formula, space group, case, experimental value, theory, calculated VBM–CBM gap [eV]
zircon LuVO4, -, -, band gap 3.79 eV (normal-incidence reflectance maximum), DFT-HSE06, 4.57
V2PdAgS4 (vanadium palladium silver sulfide), P312, -, -, DFT-PBEsol, 0.00
HfNi4Ag intermetallic, F-43m, -, -, DFT-HSE06, 0.00
Zn2Pb3SnS6, P3m1, -, -, DFT (LDA), 0.00
C4H8N10O8, P-1, -3% biaxial strain in the (001) plane, -, r2SCAN+D3(BJ), 2.84
Fe3Ni intermetallic, Immm, at 2 gigapascals, -, PBEsol+DMFT, 0.00
TaInS2 (tantalum indium sulfide), P-6m2, +2.4% uniaxial strain parallel to [0001], -, DFT-PBEsol, 0.00
Ag2Nb3O7F3, P2_1, -, -, DFT-HSE06, 3.00